DFT results

crystal; space group; system; theory; remark; result; measured
BaNi2Ga3; Cmcm; -; r²SCAN; -; "imaginary part of the interband dielectric function at 3 eV 13; imaginary part of the interband dielectric function at 5 eV 8.5"; -
PtTeSe/WS2 van der Waals heterostructure; -; -; r2SCAN+rVV10 with HSE06 band edges; this method failed a lab check: barrier for holes; valence band discontinuity ΔEv (positive if higher in the bottom layer) -0.206 eV; -
geversite (PtSb2); -; -; OFR2; -; "stiffness matrix element C33 245 GPa; stiffness matrix element C44 56.0 GPa; stiffness matrix element C66 56.0 GPa"; C44 59 GPa (pyrite, single crystal, 298 K, ultrasonic pulse-echo)
UTiF6; Immm; -; HSE06; -; theoretical bandgap energy 1.62 eV; -
Sr2Pt4CuAs3; P-4m2; -; r²SCAN; -; "plasma energy 4.18 eV; RMS Fermi velocity 5.62 ×10⁵ m/s; resistivity–mean free path product (ρλ) 16.2 ×10⁻¹⁶ Ω m²; lowest plasma frequency ωp 3.34 eV; ωp,max 4.55 eV; electrical resistivity times electron mean free path (ρ·λ) for transport along the best axis 13.5 ×10⁻¹⁶ Ω m²"; -
C6H14AgN4O12; P-1; +2% biaxial strain parallel to (001), zero out-of-plane strain; r2SCAN+D3(BJ); -; "mean nearest-neighbor separation 1.118 Å; min. Ag–1NN distance 2.161 Å; longest Ag bond length in the first coordination shell 2.191 Å"; -
Pu2O3; P-3m1; -; r²SCAN; -; heat of formation -3.38 eV atom⁻¹; formation enthalpy -1715.4 kJ/mol (beta)
SrCaAs2; P-62m; electrons; HSE06 with spin–orbit coupling; -; "Seebeck coefficient at 300 K and a carrier concentration of 1e+18 cm⁻³ -582 uV/K; Seebeck coefficient at 300 K and a carrier concentration of 1e+19 cm⁻³ -385 uV/K; Seebeck coefficient at 300 K and a carrier concentration of 1e+20 cm⁻³ -198 uV/K; Seebeck coefficient at 300 K and a carrier concentration of 1e+21 cm⁻³ -32 uV/K"; -
MgGaTe3; P21/m; -; r2SCAN+rVV10; -; "average Mg Bader charge 1.61 e; average Ga Bader charge 0.68 e; average Te Bader charge -0.76 e"; -
CaPtO3; Cmcm; evaluated at temperature T = 300 K; r²SCAN; -; "median group velocity of heat-carrying phonons along the direction of lowest thermal conductivity 2.2 km/s; median lifetime of heat-carrying phonons along the direction of lowest thermal conductivity 34 ps"; -
YCuW2O8; P-1; H interstitial; r2SCAN with HSE06 band edges; -; "ε(+1/0) − Ev 1.54 eV; Ec − ε(+1/0) 0.82 eV; ε(0/−1) − Ev 1.70 eV; Ec − ε(0/−1) 0.66 eV"; -
LaRhSbO; P4/nmm; -; r²SCAN; -; "imaginary part of the interband dielectric function at 0.5 eV 9.4; imaginary part of the interband dielectric function at 0.75 eV 7.2; imaginary part of the interband dielectric function at 1 eV 7.2; imaginary part of the interband dielectric function at 1.25 eV 5.8; imaginary part of the interband dielectric function at 1.5 eV 5.6; imaginary part of the interband dielectric function at 2 eV 12"; -
Ti2RhCu3; Fddd; -; r²SCAN; -; "Bader volume averaged over Ti sites 10.0 Å3; Bader volume averaged over Rh sites 19.6 Å3; Bader volume averaged over Cu sites 13.7 Å3"; -
HfCuAu2; Pmmn; -; r²SCAN; -; "electric field gradient Vzz at Cu 1.43 ×10²¹ V/m²; asymmetry parameter of the electric field gradient at Cu 0.85"; -
Sr2CaAsN; Imma; n-type carriers; HSE06 with spin–orbit coupling; -; "(PF/τ)_max (300 K) 2.0 ×10¹⁰ W/(m K² s); (PF/τ)_max (600 K) 7.6 ×10¹⁰ W/(m K² s); (PF/τ)_max (900 K) 17 ×10¹⁰ W/(m K² s)"; -
Mg2GaPN4; Pmn21; -; r²SCAN; -; "frequency of the lowest Γ-point optical mode (negative values denote imaginary frequencies) 156.3 cm⁻¹; ⟨ε∞⟩ 4.359; direction-averaged n(0) 2.088"; -
Sr2Mg4Pt2SnPb; Amm2; -; HSE06; -; "near-Fermi-level density of states (DOS, window half-width ≈ 0.4 eV) 0.424 states/eV per atom; highest phonon frequency at q = 0 for the cell used in the calculation 258.6 cm⁻¹"; -
Y2SiTe; R-3m; -; r2SCAN+rVV10; -; "imaginary part of the interband dielectric function at 3 eV 8.8; imaginary part of the interband dielectric function at 5 eV 10"; -
tetra-auricupride (AuCu); -; [110] axis strained uniaxially by +0.8%; rev-vdW-DF2; -; volume per atom 14.8 Å³ per atom; unstrained AuCu (P4/mmm): volume 14.39 Å³/atom (diffraction)
Cu3Sn; Pm-3m; -; mBEEF; -; near-Fermi-level density of states (DOS, window half-width ≈ 0.4 eV) 0.280 states/eV per atom; -
Sc5Rh4Si6; Immm; -; r²SCAN; -; volume per atom 16.3 Å³ per atom; -
Y4TiSi2O9F6; Cmcm; -; r²SCAN; -; "maximum phonon frequency 1005 cm⁻¹; highest LO phonon frequency at Γ 1001 cm⁻¹; ⟨ωph⟩ 380 cm⁻¹; ΘD from the first moment of the phonon DOS 730 K; largest gap in the vibrational density of states (VDOS) 79 cm⁻¹; ZPVE 70.7 meV per atom"; -
BaMg6Zn2; P4/mmm; -; r²SCAN; -; "L* (CIELAB colour) 89; a* 0.00; color parameter b* -6; chroma in the CIE L*a*b* colour space 6"; -
amorphous Si33.33O66.67 (at.%); -; H interstitial, site-to-site average; HSE06; "this method missed its lab check; a learned potential made the glass; HSE06 spreads holes too much in silica"; "vertical trap level above the valence band edge for q = -1 → 0 1.43 eV; -1 → 0 charge transition level below the conduction band bottom, atoms fixed in the relaxed structure of charge state -1 6.06 eV"; -